DFT-HSE06 gives AsCuISc in P-3m1, No. 164 a computed band gap of 1.34 eV. Experiment gives BiInSe3 (alloy, R-3m) a band gap of 0.85 eV (film, optical). PBE+D3(BJ) gives BiInSe3 in R3m, No. 160 a computed band gap of 0.63 eV. DFT-r2SCAN gives Co2GeSe3 in P21, No. 4 a computed band gap of 0.00 eV. DFT-PBEsol predicts that CN2NbTaTi in Pm, No. 6 (superlattice, 1/1 stacking) has a computed band gap of 0.00 eV. In the lab, CuRbS3Te (phase not stated) shows a band gap of 1.95 eV. DFT-HSE06 gives CuRbS3Te in P21/m, No. 11 a computed band gap of 2.15 eV. HSE06@PBE predicts that As2Ge2Te5 in P-3m1, No. 164 (+3% (0001) biaxial strain) (remark: doubtful: the step to a band edge, which was taken from another method's bands, may not hold here) has a computed band gap of 0.34 eV. DFT-r2SCAN gives FeS4Sb in P-6m2, No. 187 a computed band gap of 0.00 eV. LDA (VWN) predicts that marcasite FeS2 in Pnnm, No. 58 (ε_[001] = +3%, uniaxial) has a computed band gap of 0.90 eV. In the lab, AsB6 (R-3m) shows a band gap of 3.37 eV (294 K, photoluminescence). HSE06@PBE gives boron subarsenide (AsB6) a computed band gap of 3.42 eV. DFT-HSE06 gives KTlH4 in I41/a a computed band gap of 3.94 eV. DFT-r2SCAN predicts that ScTi2Cu2P4 in P-3m1 (no spin) has a computed band gap of 0.00 eV. DFT-HSE06 gives GaH4Li in I-4, No. 82 a computed band gap of 6.02 eV.